Values from experiment

composition & method & cell volume [Å³] \\
\hline
GdCu5 (P6/mmm, Z = 1, X-ray diffraction) & experiment & 89.99 \\
GaFe (R-3m, hexagonal axes, 78 atoms per cell, powder diffraction refinement) & experiment & 1040 \\
Y3AlC (perovskite, Pm-3m, 5 atoms per cell) & experiment & 116.9 \\
LiLuS2 (R-3m, hexagonal axes, 12 atoms per cell) & experiment & 231.8 \\